Calculated properties

ZnIn2GeO6 [R3] was studied in PBEsol, where its cell volume per atom equals 11.2 Å3/atom.

Within r²SCAN, Hf4Co3Ir [R-3m] is found to have a cell volume per atom of 16.4 Å3/atom.

Pd10ZnIn [C2/m] was studied in GAM, where its cell volume per atom equals 16.2 Å3/atom.

Experimentally, MoTe2O7 (P21/c) has a volume of 14.51 Å³/atom (diffraction). MoTe2O7 [P21/c] was studied in r²SCAN, where its cell volume per atom equals 15.0 Å3/atom.